DFT results

1. tetragonal ordered Si0.5Ge0.5O2 [I4_1md]: GGA-PBE volume 9 Å³/atom
2. orthorhombic KPO3 [Pbcm]: r²SCAN volume 14 Å³/atom; vs experiment: KPO3 (Pnma): volume = 17.11 Å³/atom (diffraction)
3. SiF4 [I-43m]: r²SCAN volume 15 Å³/atom; vs experiment: volume = 15.83 Å³/atom (diffraction)
4. LaIrSi3 [I4mm], -2% biaxial strain in the (001) plane: r²SCAN volume 18 Å³/atom; vs experiment: unstrained LaIrSi3 (I4mm): volume = 17.99 Å³/atom (diffraction)
5. cubic ordered AlSb0.25P0.75 [P-43m]: DFT-LDA volume 22 Å³/atom
6. cubic Al2PtLi [Fm-3m]: GGA-PBEsol volume 14 Å³/atom; vs experiment: volume = 13.44 Å³/atom (diffraction)
7. PdPtI4 [C2221]: HSE06+D3 volume 31 Å³/atom
8. orthorhombic Nb2TiCrO8 [Imm2]: r2SCAN+rVV10 volume 11 Å³/atom
9. hexagonal HfMgB4 [P6/mmm]: r²SCAN volume 10 Å³/atom
10. Sc3Os3Cu2Be [C2/m]: r²SCAN volume 15 Å³/atom
11. tetragonal SbAl [I4_1/amd]: DFT-LDA volume 22 Å³/atom; vs experiment: SbAl (F-43m): volume = 28.86 Å³/atom (diffraction)
12. tetragonal SnMgN2 [I-42d]: HSE volume 14 Å³/atom
13. rock-salt KH: AM05 volume 23 Å³/atom; vs experiment: volume = 23.15 Å³/atom (diffraction)
14. cubic CdHgCs2F6 [Fm-3m]: PBE0 volume 19 Å³/atom
15. cubic BiLi3: RPBE volume 20 Å³/atom
16. rhombohedral CoNaF6 [R-3m]: r2SCAN+U volume 12 Å³/atom